Formula  Space group  Case  measured  Functional  Remark  Volume per atom [Å³ per atom]
Fe1 Hf1 Pd6  P4/mmm  -  -  DFT-LDA  -  14.4
Al1 Ca3 Fe1 Hf2 O12 Si1  I-42d  -  -  r²SCAN+U  -  12.2
Cd1 In1 Sb1 Te1  R3m  -  -  HSEsol  -  34.0
BaSr2La  P4/mmm  -  -  PET-OMAD-S (machine-learned potential)  doubtful: it relaxed to a cell whose proportions differ from the given one's by over 8%  47.1
Cl4 Cu1 Ga1  I-4  -  Cl4 Cu1 Ga1 (P-42c): volume 24.90 Å³/atom (288 K, diffraction)  PET-OMat-S (machine-learned potential)  -  27.9
Al3 N1 Zr5  P6<sub>3</sub>/mcm  -  -  DFT-LDA  -  17.5
C2 Cl9 P1  R-3m  -  -  r²SCAN+rVV10  -  22.1
niobium gallium carbide MAX phase  P6<sub>3</sub>/mmc  +1.2% equibiaxial strain in (11-20)  -  r2SCAN meta-GGA  -  14.7
Ca3 N1 Sb1  Pm-3m  -  volume 22.87 Å³/atom (diffraction)  DFT (PBEsol)  -  22.1
Au3 Ba4 Ge5  P-6m2  -  -  r2SCAN meta-GGA  -  28.3
Ga1 Ir3 V2  P4/mmm  -  -  r2SCAN meta-GGA  -  13.7
Cs1 I6 K2 Tl3  Cm  -  -  DFT-LDA  -  41.8
diamond (carbon)  -  -1% uniaxial deformation along [110]  unstrained C (Fd-3m): volume 5.67 Å³/atom (323 K, diffraction)  GFN1-xTB (tight binding)  -  5.5
B4 Mo3 Ta3  Amm2  -  -  r2SCAN meta-GGA  -  11.9
Ba2 Li2 S5 Zr1  C2/m  +1% equibiaxial strain in (001)  -  r2SCAN meta-GGA  -  23.7
lead germanate  P3  -  volume 16.95 Å³/atom (298 K, diffraction)  revPBE  -  19.1
B4 Bi1 N4  R-3m  -  -  vdW-DF3-opt2  -  13.9
Lu1 Ni1 Sn2  Cmcm  ISPIN = 1  -  r2SCAN meta-GGA  -  21.3
Ba1 Mg3 Sr2  P4/mmm  -  -  r2SCAN meta-GGA  -  38.5
beta-TeO2  Pbca  -1.5% biaxial strain in the (001) plane  unstrained TeO2 (Pbca): volume 15.36 Å³/atom (diffraction)  HSE06+D3  -  15.4
Ac4 S1 Se3 Te2  Cm  +1% uniaxial deformation along [010]  -  PET-MAD-S 1.6 (machine-learned potential)  -  35.7
C12 Gd8 Rh5  C2/m  -  -  r2SCAN meta-GGA  -  15.1
Bi2 La1 Li3 O12 Te2  I4<sub>1</sub>/acd  -  -  r2SCAN meta-GGA  -  12.6
TiCo2Zn  Fm-3m  no spin  -  r2SCAN meta-GGA  -  11.8
Mo5Ni  C2/m  -  -  DFT (PBEsol)  -  14.7
Li4PN3  Cc  -  -  r2SCAN meta-GGA  -  10.1
Al1 Ni2 Zn1  Fm-3m  -  -  r2SCAN meta-GGA  -  11.6
α-silicon nitride  P31c  -  volume 10.49 Å³/atom (diffraction)  r2SCAN meta-GGA  -  10.4
Hf4 La1 O14 Y3  R-3m  -1% equibiaxial strain in (0001)  -  r2SCAN meta-GGA  -  13.0
C<sub>10</sub>H<sub>8</sub>Br<sub>2</sub>CdI<sub>2</sub>N<sub>2</sub>  P2<sub>1</sub>/c  -  -  r²SCAN+rVV10  -  15.1
BaYCuNiO5  P4mm  -  -  r²SCAN-L  -  12.2
Ge3 Pt1 Sr1  I4mm  +1.2% uniaxial deformation along [001]  -  DFT (PBEsol)  -  20.3